Calculated properties

Experimentally, Mg3Bi2 (P-3m1) has a bulk modulus of 37 GPa (trigonal CaAl2Si2-type, 300 K, equation of state fit to powder XRD). We ran AM05 on trigonal magnesium bismuthide and found that its bulk modulus K is 39 GPa. We ran DFT (r2SCAN) on IrMg3La [P21/m, No. 11] and found that its bulk modulus K is 52 GPa. We ran DFT (r2SCAN) on NbBiBa2O6 [C2/m, No. 12] and found that its bulk modulus K is 134 GPa. When Pd3Pt2Sb [Cmmm] is calculated with DFT (r2SCAN), the bulk modulus K is 195 GPa.